Computed values

DFT (r2SCAN) predicts that Ho3 O6 Sc1 (R-3, rhombohedral) has a mean atomic volume of 13.8 Å^3/atom. DFT (r2SCAN) predicts that Ag1 Pt3 Sn4 Sr2 (P-4m2, tetragonal) has a mean atomic volume of 23.6 Å^3/atom. LDA+SOC predicts that H4 Pt1 Sr2 (I4/mmm, tetragonal) (+1% biaxial strain in the (001) plane) has a mean atomic volume of 13.7 Å^3/atom. DFT (r2SCAN) predicts that α-BaAl2Ge2 has a mean atomic volume of 24.1 Å^3/atom. Experimentally, BaAl2Ge2 (Pnma) has a volume of 23.98 Å³/atom (diffraction). DFT (r2SCAN) gives Na2PbO3 (C2/m) a mean atomic volume of 13.0 Å^3/atom. r²SCAN+rVV10 predicts that Br1 Cl1 Te1 (P2_1/c, monoclinic) has a mean atomic volume of 30.2 Å^3/atom. DFT (r2SCAN) predicts that Co1 Ga1 Pt6 (P4/mmm, tetragonal) has a mean atomic volume of 14.7 Å^3/atom. r²SCAN+rVV10 predicts that Cl5 Fr2 S1 Ta1 (I4mm, tetragonal) has a mean atomic volume of 31.1 Å^3/atom.